Calculated properties

HfTiSe3 (space group P-31m) by r2SCAN+rVV10 → largest local moment 0.89 Bohr magnetons, saturation magnetisation μ_0M_s 0.00 T, magnitude of the spin polarization at the Fermi level 0.00 %
KTlMn2Cl6 (space group C2/c) by r2SCAN+U+rVV10 → mean Bader atomic volume of potassium 20.1 Å3, mean Bader atomic volume of thallium 32.5 Å3, mean Bader atomic volume of manganese 14.0 Å3, mean Bader atomic volume of chlorine 34.3 Å3
BiNiIO6 (space group P-31c), at 600 K by DFT (r2SCAN) → Λ_median of heat-carrying phonons 9.9 nm, median group velocity of heat-carrying phonons 2.2 km/s, median relaxation time τ of the heat carriers 4.4 ps
low-temperature clinopyroxene LiVSi2O6 by r2SCAN+U → Néel temperature TN 21 K, T_MFA 81 K, Weiss constant θ -76 K, bandwidth of spin-wave excitations 21 meV, maximum magnon velocity 8.0 km/s, spin-wave velocity along the slowest direction 2.6 km/s; vs experiment: LiVSi2O6 (C2/c): Néel temperature 24 K (by nuclear magnetic resonance, on a powder)
VNbC2 (space group R-3m) by DFT-PBEsol → average volume per atom 9.9 A^3/atom
chalcopyrite GaAlAs2 (space group I-42d) by r2SCAN+rVV10 → total magnetic moment per atom 0.00 Bohr magnetons per atom
TaZn7 (space group Fm-3m), neutral Ta-on-Zn antisite (next to 12 Zn), 32-atom cell by r2SCAN+rVV10 → density of states within about 0.4 eV of the Fermi energy 0.260 states/eV per atom
LaSc2Mg3 (space group P4/mmm) by DFT (r2SCAN) → mean Bader atomic volume of lanthanum 32.5 Å3, mean Bader atomic volume of scandium 19.2 Å3, mean Bader atomic volume of magnesium 28.0 Å3
ordered Hf0.5Zr0.5Au2 (space group P4/mmm), (110) facet, outermost layer HfZrAu4, subsurface HfZrAu4 by DFT (r2SCAN) → tensile surface stress τ averaged over in-plane directions 3.3 N/m
K2Zn2Si8O19 (space group C2) by DFT (r2SCAN) → nearest-neighbour Si–O distance 1.59 angstrom, nearest-neighbour Zn–O distance 1.90 angstrom, nearest-neighbour K–O distance 2.81 angstrom
Li4MnVW2O12 (space group P1) by r2SCAN+U shifted to the HSE06 gap → calculated excess of the optical onset over the energy gap 0.67 eV, direct-transition absorption onset at α = 10 × 10⁴ cm⁻¹ 3.83 eV, α_dir(589 nm) 0.00 per μm, ideal PCE at 0.5 μm absorber thickness (direct transitions only) 8.1 %
Y2ScAgC (space group P4/mmm) by DFT (r2SCAN) → unscreened plasma frequency 2.73 eV, rms electron group velocity at EF 3.10 ×10⁵ m/s, resistivity–mean free path product (ρλ) 22.5 ×10⁻¹⁶ Ω m², minimum unscreened plasma frequency 2.39 eV, highest plasma frequency ωp in any direction 3.31 eV, ρλ product along the best axis 16.9 ×10⁻¹⁶ Ω m²
Pb5CdS6 (space group P-3m1) by DFT (r2SCAN) → average volume per atom 25.5 A^3/atom
SrCuPuO5 (space group C2/c) by r2SCAN+U → n(O 2p) per atom summed over filled states 4.7, DOS-weighted average of E − E_VBM over occupied O 2p states -2.96 eV
tellurium tetrafluoride (space group P212121), mobile electrons by r2SCAN with spin–orbit coupling → peak τ-scaled power factor σS²/τ at 300 K 13 ×10¹⁰ W/(m K² s), peak τ-scaled power factor σS²/τ at 600 K 25 ×10¹⁰ W/(m K² s), peak τ-scaled power factor σS²/τ at 900 K 29 ×10¹⁰ W/(m K² s)
LaRh3SiB (space group Cmcm) by DFT (r2SCAN) → unscreened Drude ħω_p 2.52 eV, lowest bare plasma energy over all polarisations 2.03 eV, lowest plasmon excitation energy 12.81 eV, percentage of solar radiation absorbed by an opaque slab 49 %, visible light transmission (VLT) through a 10 nm film 26 %, hyperbolic spectral bandwidth Δ(ħω) 0.00 eV
K2CeBr2Cl4 (space group C2/m) by r2SCAN+rVV10 shifted to the HSE06 gap → direct-transition absorption onset at α = 1 × 10⁴ cm⁻¹ 3.24 eV, calculated excess of the optical onset over the energy gap 0.20 eV, direct-transition absorption onset at α = 10 × 10⁴ cm⁻¹ 3.30 eV, α_dir(589 nm) 0.00 per μm, ideal PCE at 0.5 μm absorber thickness (direct transitions only) 2.5 %
MoCrRh6 (space group P-6m2) by DFT (r2SCAN) → compression modulus 265 GPa
YCoF6 (space group R-3) by DFT (r2SCAN) → formation energy from the elements -3.23 eV per atom
P42/mmc PtS(110) on Fd-3m CoCr2O4(111) by r2SCAN+rVV10 → ideal work of separation 1.50 J/m^2, smallest cross-interface atomic separation 2.08 angstrom, potential step due to the interface dipole 0.43 eV
zinc-blende indium antimonide (space group F-43m) by r2SCAN+rVV10 → formation energy from the elements -0.20 eV per atom; vs experiment: formation enthalpy -30.5 kJ/mol (298.15 K)
TcSe3O4 (space group Pm) by r2SCAN+rVV10 → c-axis hole effective mass 0.73 mₑ, mh* along b 1.3 mₑ, mh* normal to the bc plane 40 mₑ
film of Cr3Si on Si(100), with Li segregation by r2SCAN with HSE06 band edges (remark: this method failed its lab check) → Schottky barrier to the conduction band 0.48 eV, Schottky barrier to the valence band 0.63 eV
MgSm3Y2 (space group P4/mmm) by DFT-PBEsol → average volume per atom 31.4 A^3/atom
CuMn2O6 (space group P-31m) by r2SCAN+U+rVV10 shifted to the HSE06 gap → calculated excess of the optical onset over the energy gap 0.19 eV, direct-transition absorption onset at α = 10 × 10⁴ cm⁻¹ 1.72 eV, α_dir(589 nm) 13 per μm, ideal PCE at 0.5 μm absorber thickness (direct transitions only) 27.2 %
Pt2Cu3Al5 (space group P4/mmm), +3.6% uniaxial strain along [110], other dimensions held by MACE-MPA-0 (machine-learned potential) → strain energy 8.730 meV per atom, uniaxial stress (tension positive) 5.227 GPa
BaB4O7 (space group Pnma) by DFT (r2SCAN) → calculated Eg^dir 7.34 eV
ordered Mg0.5Zn0.5In (space group R-3m) by DFT (r2SCAN) → Vzz at the Mg nucleus -0.58 ×10²¹ V/m², magnesium electric field gradient (EFG) asymmetry parameter 0.00, abs(CQ) for Mg 2.77 MHz, position of the highest-frequency peak in the magnesium NQR spectrum 0.831 MHz, Vzz at the Zn nucleus -3.92 ×10²¹ V/m², zinc electric field gradient (EFG) asymmetry parameter 0.00
Ce3Y2PuS6 (space group C2/m) by DFT (r2SCAN) → average volume per atom 22.9 A^3/atom
Tl3Y2BiSe6 (space group C2/m) by r2SCAN+rVV10 → Vzz at the Y nucleus 0.86 ×10²¹ V/m², yttrium electric field gradient (EFG) asymmetry parameter 0.03, Vzz at the Bi nucleus -7.26 ×10²¹ V/m², bismuth electric field gradient (EFG) asymmetry parameter 0.05, abs(CQ) for Bi 74.1 MHz, position of the highest-frequency peak in the bismuth NQR spectrum 12.3 MHz
hexagonal BN(0001)/hexagonal Li3P(0001) junction by r2SCAN+rVV10 → ideal work of separation 0.366 J/m^2, smallest cross-interface atomic separation 2.36 angstrom, potential step due to the interface dipole -0.288 eV
PtNi3O6 (space group R3), Co substituting for Ni (site 3 of 3), 1 in 12 by DFT-PBEsol → calculated energy gap between occupied and unoccupied states 0.000 eV